Simulation summary

## rhombohedral MgN$_2$Zr in R$\bar{3}$m
DFT-PBEsol results
lowest optical phonon at the zone centre (negative if imaginary): 169.3 cm⁻¹
mean lattice thermal conductivity at 300 K: 17.57 W/(m K)
lattice thermal conductivity across the c axis at 300 K: 20.34 W/(m K)
lattice thermal conductivity along the c axis at 300 K: 12.03 W/(m K)
mean lattice thermal conductivity at 300 K with a single isotope of each element: 18.27 W/(m K)

## Ruddlesden-Popper distrontium titanate in I4/mmm
DFT-r2SCAN results
lowest optical phonon at the zone centre (negative if imaginary): 117.5 cm⁻¹
mean electronic relative permittivity: 4.549
long-wavelength refractive index (mean over directions): 2.133
birefringence (extraordinary less ordinary index): -0.052
observed: electronic permittivity 4.5 (powder, infrared reflectivity fit)

## Sc2PtPd in P4/mmm
DFT-PBEsol results
lowest optical phonon at the zone centre (negative if imaginary): 81.84 cm⁻¹

## orthorhombic NbO$_{10}$TaV$_2$ in Amm2
DFT-PBEsol results
lowest optical phonon at the zone centre (negative if imaginary): -75.21 cm⁻¹
mean electronic relative permittivity: 5.492
long-wavelength refractive index (mean over directions): 2.344

## CsTl2InCl6 in R3, on the lattice of CsK2InCl6
DFT-HSE06 results
lowest optical phonon at the zone centre (negative if imaginary): 28.44 cm⁻¹

## Ca3AsBr3 in Pm-3m, no. 221
r2SCAN+D3(BJ) results
lowest optical phonon at the zone centre (negative if imaginary): 44.03 cm⁻¹
mean electronic relative permittivity: 4.580
long-wavelength refractive index (mean over directions): 2.140
birefringence (extraordinary less ordinary index): 0.000

## MoNbAl2 in P4/mmm
DFT-PBEsol results
lowest optical phonon at the zone centre (negative if imaginary): 208.0 cm⁻¹

## orthorhombic BaCo$_2$N$_2$Pd$_2$Sr$_3$ in Fmmm
DFT-r2SCAN results
lowest optical phonon at the zone centre (negative if imaginary): -32.39 cm⁻¹

## La2AsTe in R3m
SevenNet-0 (machine-learned potential) results
lowest optical phonon at the zone centre (negative if imaginary): 73.89 cm⁻¹

## PbSn4Se5 in R-3m
DFT-r2SCAN results
lowest optical phonon at the zone centre (negative if imaginary): -45.48 cm⁻¹

## tetragonal FK$_2$RbTe in P4/mmm
SevenNet-0 (machine-learned potential) results
lowest optical phonon at the zone centre (negative if imaginary): 49.47 cm⁻¹

## tetragonal AgIn$_2$PSe$_2$ in I$\bar{4}$m2, +1% (001) biaxial strain
PET-MAD-S 1.6 (machine-learned potential) results
lowest optical phonon at the zone centre (negative if imaginary): 31.71 cm⁻¹

## cubic Mg$_3$Pt$_4$Zr in Im$\bar{3}$m
DFT-PBEsol results
lowest optical phonon at the zone centre (negative if imaginary): 35.85 cm⁻¹

## cubic Ca$_3$InO in Pm$\bar{3}$m
SevenNet-0 (machine-learned potential) results
lowest optical phonon at the zone centre (negative if imaginary): 92.13 cm⁻¹

## trigonal HMgPRa in P3m1
rVV10+SOC results
lowest optical phonon at the zone centre (negative if imaginary): 117.8 cm⁻¹

## monoclinic Pb$_2$S$_2$SeSn$_2$Te in Pm
r2SCAN+rVV10 results
lowest optical phonon at the zone centre (negative if imaginary): 26.43 cm⁻¹

## tetragonal AsBeLi in P4/nmm, -3% (100) biaxial strain
DFT-PBEsol results
lowest optical phonon at the zone centre (negative if imaginary): 114.0 cm⁻¹
mean lattice thermal conductivity at 300 K: 15.40 W/(m K)
lattice thermal conductivity across the c axis at 300 K: 18.45 W/(m K)
lattice thermal conductivity along the c axis at 300 K: 9.289 W/(m K)
mean lattice thermal conductivity at 300 K with a single isotope of each element: 15.44 W/(m K)

## triclinic NOSe$_2$ in P$\bar{1}$
PET-OMat-S+D3(BJ) (machine-learned potential) results
lowest optical phonon at the zone centre (negative if imaginary): 35.62 cm⁻¹

## tetragonal AlGaP$_2$ in P$\bar{4}$m2, at p = 1.5 GPa
DFT-r2SCAN results
lowest optical phonon at the zone centre (negative if imaginary): 129.2 cm⁻¹
mean lattice thermal conductivity at 300 K: 56.88 W/(m K)
lattice thermal conductivity across the c axis at 300 K: 60.93 W/(m K)
lattice thermal conductivity along the c axis at 300 K: 48.78 W/(m K)
mean lattice thermal conductivity at 300 K with a single isotope of each element: 58.55 W/(m K)

## trigonal MoNbTa$_4$ in P3m1
PET-OMat-S (machine-learned potential) results
lowest optical phonon at the zone centre (negative if imaginary): 100.2 cm⁻¹

## rhombohedral AuCo$_2$La in R3m
SevenNet-0 (machine-learned potential) results
lowest optical phonon at the zone centre (negative if imaginary): 61.47 cm⁻¹

## B2PAs in Pmc21, -1.2% biaxial strain in the (001) plane
DFT-PBEsol results
lowest optical phonon at the zone centre (negative if imaginary): 137.5 cm⁻¹

## triclinic Al$_3$Bi$_4$GaO$_{12}$ in P$\bar{1}$
SevenNet-0 (machine-learned potential) results
lowest optical phonon at the zone centre (negative if imaginary): 17.01 cm⁻¹

## D1a MoNi$_4$, +3% (001) biaxial strain
DFT-r2SCAN results
lowest optical phonon at the zone centre (negative if imaginary): 194.3 cm⁻¹

## triclinic CuF$_6$Sn in P$\bar{1}$, under uniaxial strain of -4.5% in the [010] direction, other dimensions fixed
DFT-r2SCAN results
lowest optical phonon at the zone centre (negative if imaginary): 119.2 cm⁻¹

## orthorhombic CFN in Pmmn
rVV10 results
lowest optical phonon at the zone centre (negative if imaginary): 57.42 cm⁻¹

## SrAg2S2 in C2/c
SevenNet-l3i5 (machine-learned potential) results
lowest optical phonon at the zone centre (negative if imaginary): 19.83 cm⁻¹

## Fe3Ge in Fm-3m, +2.4% uniaxial strain along [111], other dimensions held
DFT-r2SCAN results
lowest optical phonon at the zone centre (negative if imaginary): 169.9 cm⁻¹

## hexagonal NOs$_2$ in P6$_3$/mmc
HSEsol results
lowest optical phonon at the zone centre (negative if imaginary): 36.47 cm⁻¹

## trigonal CdMg$_2$Se$_6$Zn$_3$ in P3m1
MACE-MPA-0 (machine-learned potential) results
lowest optical phonon at the zone centre (negative if imaginary): -32.16 cm⁻¹

## orthorhombic AlIn$_3$P$_2$ in Ibam, constrained to the Na$_3$AlP$_2$ lattice
DFT-PBEsol results
lowest optical phonon at the zone centre (negative if imaginary): -71.32 cm⁻¹

## tetragonal BCaKN$_2$ in I$\bar{4}$m2
PET-MAD-S 1.6 (machine-learned potential) results
lowest optical phonon at the zone centre (negative if imaginary): 99.94 cm⁻¹